Calculations on monoclinic Cu₂In₃Sr₂ (C2/m) with r2SCAN yield a theoretical electronic band gap of 0.0 eV.
Calculations on BaIr(PO4)2 (C2/m) with HSE06 yield a theoretical electronic band gap of 1.6 eV.
Calculations on orthorhombic O₃PdSr (Cmcm) with HSE06 yield a theoretical electronic band gap of 2.1 eV.
With PBEsol+SOC, we obtain for Np2Rh2In (P4/mbm) a theoretical electronic band gap of 0.0 eV.
With HSE06, we obtain for a randomly substituted solid solution of BaCr₀.₇₅Co₀.₂₅P₂O₇ (P-1) a theoretical electronic band gap of 3.5 eV.
Calculations on Li2UHf2Se6 (C2/m) with HSE06 yield a theoretical electronic band gap of 0.0 eV.
With HISS, we obtain for tetragonal Ag₂HgSe₄Sn (I-42m) a theoretical electronic band gap of 0.8 eV.
With HSE06, we obtain for Y2Pd2CdHgGe4 (C222) a theoretical electronic band gap of 0.0 eV.
With HSE06, we obtain for CsRbUCl6 (P-31c) a theoretical electronic band gap of 3.3 eV.
Calculations on monoclinic IrSSn₃ (C2/c) with HSE06 yield a theoretical electronic band gap of 0.4 eV.
With r2SCAN, we obtain for NiAs-type titanium monotelluride a theoretical electronic band gap of 0.0 eV.
Calculations on tetragonal AgCuHgS₄Sn (I-4) (+0.5% equibiaxial strain in (100)) with PBEsol yield a theoretical electronic band gap of 0.0 eV.
Calculations on tetragonal BaHO₂V (P4/mmm) (lattice parameters set to SrVO₂H values) with PBEsol yield a theoretical electronic band gap of 0.0 eV.
Calculations on tetragonal Ru₃TaTi₂ (P4/mmm) with r2SCAN yield a theoretical electronic band gap of 0.0 eV.
With PBEsol, we obtain for HfCdZn4 (P4/mmm) a theoretical electronic band gap of 0.0 eV.
Calculations on trigonal I₆MgNaSc (P312) with HSE06 yield a theoretical electronic band gap of 3.4 eV.
In the lab, unstrained As3RbZn4 (P4/mmm) shows a band gap of 0.58 eV (polycrystal, Arrhenius fit of intrinsic resistivity above 595 K). Calculations on tetragonal As₃RbZn₄ (P4/mmm) (+1% equibiaxial strain in (001), other strain components zero) with HSE06 yield a theoretical electronic band gap of 0.5 eV.
In the lab, CdZn4S5 (alloy, F-43m) shows a band gap of 3.25 eV (film, 190 nm, optical absorption). With r2SCAN, we obtain for CdZn4S5 (R3m) a theoretical electronic band gap of 2.1 eV.
Calculations on tetragonal As₃Ca₂Ir₄Zn (P-4m2) with r2SCAN yield a theoretical electronic band gap of 0.0 eV.
With r2SCAN, we obtain for R-phase BFO (+2% equibiaxial strain in (10-10), other strain components zero) a theoretical electronic band gap of 2.0 eV.
With HSE06, we obtain for Cu2P8Se3Br2 (Pbcm) a theoretical electronic band gap of 2.2 eV.
Calculations on the (11-20) surface of Mn2SnF6 (P-31m) (8.3 Å film) with HSE06 yield a theoretical electronic band gap of 4.5 eV.
With PBEsol, we obtain for rhombohedral Al₂InN₇Sc₄ (R-3m) (under 4.5 GPa) a theoretical electronic band gap of 0.6 eV.
With r²SCAN+rVV10, we obtain for triclinic C₂₀H₁₇F₅N₂O₂ (P1) a theoretical electronic band gap of 4.2 eV.
With r²SCAN+U, we obtain for orthorhombic Ba₂MnO₂₂Sr₆Ti₇ (Cmm2) a theoretical electronic band gap of 0.7 eV.
Measurements on NaSbTe2 (alloy, Fm-3m) find a band gap of 0.47 eV. Calculations on rhombohedral NaSbTe₂ (R-3m) with HSE06 yield a theoretical electronic band gap of 1.2 eV.
With rSCAN, we obtain for tetragonal AgTi₂ (I4/mmm) (under uniaxial strain of -1% in the [100] direction) a theoretical electronic band gap of 0.0 eV.
Calculations on rhombohedral Co₂Cu₃Mo₃ (R32) (lattice parameters set to Mo₃Rh₂Cu₃ values) with MS1 yield a theoretical electronic band gap of 0.0 eV.
With PBEsol, we obtain for SrW6S8 (R-3) a theoretical electronic band gap of 0.0 eV.
Calculations on Ba2FeZrO6 (Fm-3m) with HSE06 yield a theoretical electronic band gap of 0.0 eV.
Calculations on NaNbS2 (P-6m2) with HSE06 yield a theoretical electronic band gap of 1.0 eV.
With r2SCAN, we obtain for triclinic Cu₆In₉O₂₀W₅ (P-1) (non-spin-polarized) a theoretical electronic band gap of 0.0 eV.